Simulation summary

## Al3 P1 Sb2 (space group No. 119), under +2.25% shear between [001] and [100]
DFT (PBEsol) results
m$_e$*: 0.18 mₑ

## Heusler YAu$_2$In (space group No. 225)
anisotropic Eliashberg theory in r2SCAN results
r2SCAN superconducting critical temperature from the anisotropic Eliashberg equations: 1.7 K

## Ba1 O11 Ta2 V2 (space group No. 166)
DFT (r2SCAN) results
magnetization M: 0.0 μB per atom

## ScRh3B (space group P63/mmc)
DFT (r2SCAN) results
density: 8.88 g/cm³
energy above the convex hull of competing phases: 35 meV per atom
E$_{coh}$ per atom: 6.07 eV per atom
total density of states (TDOS) at E$_F$: 0.70 per eV per atom

## Co1 O5 P1 V1 (space group No. 15)
r2SCAN+U results
transport spin polarization for the optimal current direction: 0.0 %
largest altermagnetic splitting between spin-up and spin-down bands: 0.00 eV
average AM spin splitting: 0.000 eV
energy of the lowest non-altermagnetic order relative to the lowest altermagnetic order: -15.9 meV per magnetic atom

## Al2MoF9 (space group P-3m1)
a test of r2SCAN+U's magnetic order (no splitting calculated) results
average altermagnetic spin splitting (HSE06): 0.000 eV

## Co1 Ni1 Pd1 (space group No. 187)
MACE-MPA-0 (machine-learned potential) results
formation energy from the elements: 0.1 eV per atom

## B6 Co3 Gd2 (space group No. 65)
DFT (r2SCAN) results
G-modulus: 145 GPa
E: 349 GPa

## Ca1 Mn1 O2 (space group No. 166), double counting: following, kelvin: 600
PBEsol+DMFT at 600 K with no U on the anions, paramagnetic results
DMFT gap in the paramagnetic phase: 2.7 eV
largest persistent on-site moment along one axis in the paramagnetic DMFT solution: 4.8 μB
largest unscreened (instantaneous) local moment along one axis within DMFT: 4.82 μB

## Ga1 Li1 Zn1 (space group No. 44), wavelength: 300, thickness: 10
DFT (PBEsol) results
smallest principal plasma frequency ħω_p: 4.56 eV
ω$_p$,mid/ω$_p$,max (principal values): 0.75
reflectance R at λ = 300 nm: 80 %
localised surface plasmon Q factor (−ε$_1$/ε$_2$) for 300 nm light: 2.02
lightness index L*: 87
redness (a*): 1

## N2 Na2 Si1 (space group No. 60)
DFT (r2SCAN) results
average volume per atom: 12 Å³ per atom

## LaLuS3 (space group Cmcm)
DFT (r2SCAN) results
position of the strongest Raman peak above 50 cm⁻¹: 248 cm-1
Raman scattering efficiency of the strongest peak above 50 cm⁻¹: 320.9 10⁻⁹ per cm and steradian
combined scattering efficiency of all Raman peaks above 50 cm⁻¹ (longitudinal optical phonons omitted): 926.2 10⁻⁹ per cm and steradian
integrated intensity of the strongest Raman mode normalized to the total spectral area: 35 %
frequency of the highest optical mode at q = 0 neglecting LO–TO splitting: 352 cm-1

## half-Heusler ScNiSb (space group No. 216), uniaxially strained by -2.4% along [001]
DFT (PBEsol) results
lowest q = 0 optical phonon frequency ν$_{opt}$ (minus sign if imaginary): 205.8 cm-1
Tr(κ$_L$)/3 at 300 K: 15.69 W/(m·K)
in-plane (⊥ c) lattice thermal conductivity at 300 K: 15.13 W/(m·K)
lattice thermal conductivity in the c direction at 300 K: 16.82 W/(m·K)
average κ$_L$ at 300 K (isotopically pure): 16.22 W/(m·K)
experiment: unstrained ScNiSb (F-43m): thermal conductivity = 8.1 W/(m K) (295 K, measured total)

## Rb4Br3F (space group Pm-3m)
DFT (PBE) results
G$_{VRH}$: 7.08 GPa
Hill-averaged Young's modulus: 17.98 GPa
isotropic Poisson ratio (VRH): 0.271
longitudinal sound speed in the polycrystalline material: 2.678 km/s
polycrystalline shear wave velocity: 1.501 km/s
Debye temperature from elastic constants: 145.8 K

## CuAu-ordered GaAlAs$_2$, (110)-plane biaxial strain: +2.4%, cell clamped out of plane
hybrid DFT (HSE06) results
calculated band-gap energy: 1.5 eV

## As1 C1 Nb1 Ti1 (space group No. 123)
r2SCAN+D3(BJ) results
formation energy from the elements: -0.3 eV per atom

## Au5 Ba4 Cs1 (space group No. 63)
DFT (PBE) results
density: 7.75 g/cm³
energy above the convex hull of competing phases: 42 meV per atom
E$_{coh}$ per atom: 2.98 eV per atom
total density of states (TDOS) at E$_F$: 0.68 per eV per atom

## Hg1 S1 Se1 Zn1 (space group No. 160), -1.5% (0001) biaxial strain
HSE06@PBE results
calculated minimum direct energy gap: 1.210 eV

## CeNiAs (space group P63/mmc)
DFT (r2SCAN) results
magnetization M: 0.3 μB per atom

## zinc-blende SiC, P-for-Si substitution, 1-in-27 replacement
r2SCAN+D3(BJ)-ATM results
substitution energy E$_{sub}$: 1.6 eV

## Ca1 Ga1 Zn1 (space group No. 187)
DFT (r2SCAN) results
density: 4.59 g/cm³
E$_{coh}$ per atom: 2.60 eV per atom
total density of states (TDOS) at E$_F$: 0.38 per eV per atom

## K3 O3 Sb1 (space group No. 198)
hybrid DFT (HSE06) results
calculated minimum vertical gap between the valence and conduction bands: 4.42 eV
calculated band gap in the presence of spin-orbit coupling: 4.40 eV

## Co1 F4 Li1 (space group No. 14), (010) surface, 7.2 Å thick film
PBE+U results
remark: not the ground state; doubtful
surface IP: 8.4 eV

## L12 TaRh$_3$
DFT (r2SCAN) results
bulk resistivity at room temperature: 8 μΩ-cm